{"compound": "TiRu3Al5", "space_group": "Imm2", "method": "r2SCAN", "density [g/cc]": 5.364, "nearest-neighbor distance averaged over all atoms [Å]": 2.509, "lattice parameter a [Å]": 4.192, "b-axis lattice constant [Å]": 12.24, "c lattice constant [Å]": 5.866, "mean distance between the ruthenium site and the 8 closest atoms [Å]": 2.535}
{"compound": "tetragonal Co₂BaGe₂", "space_group": "#139", "method": "r2SCAN", "bulk modulus K [GPa]": 58}
{"compound": "CuAu-type InCuS₂", "method": "r2SCAN", "V/N [A^3/atom]": 21, "lab value": "InCuS2 (I-42d): volume 21.22 Å³/atom (diffraction)"}
{"compound": "rhombohedral UDy₃Rb₃S₈", "space_group": "#166", "method": "HSE06", "remark": "4f levels left out", "theoretical smallest valence-to-conduction band separation at the same k-point [eV]": 2.73}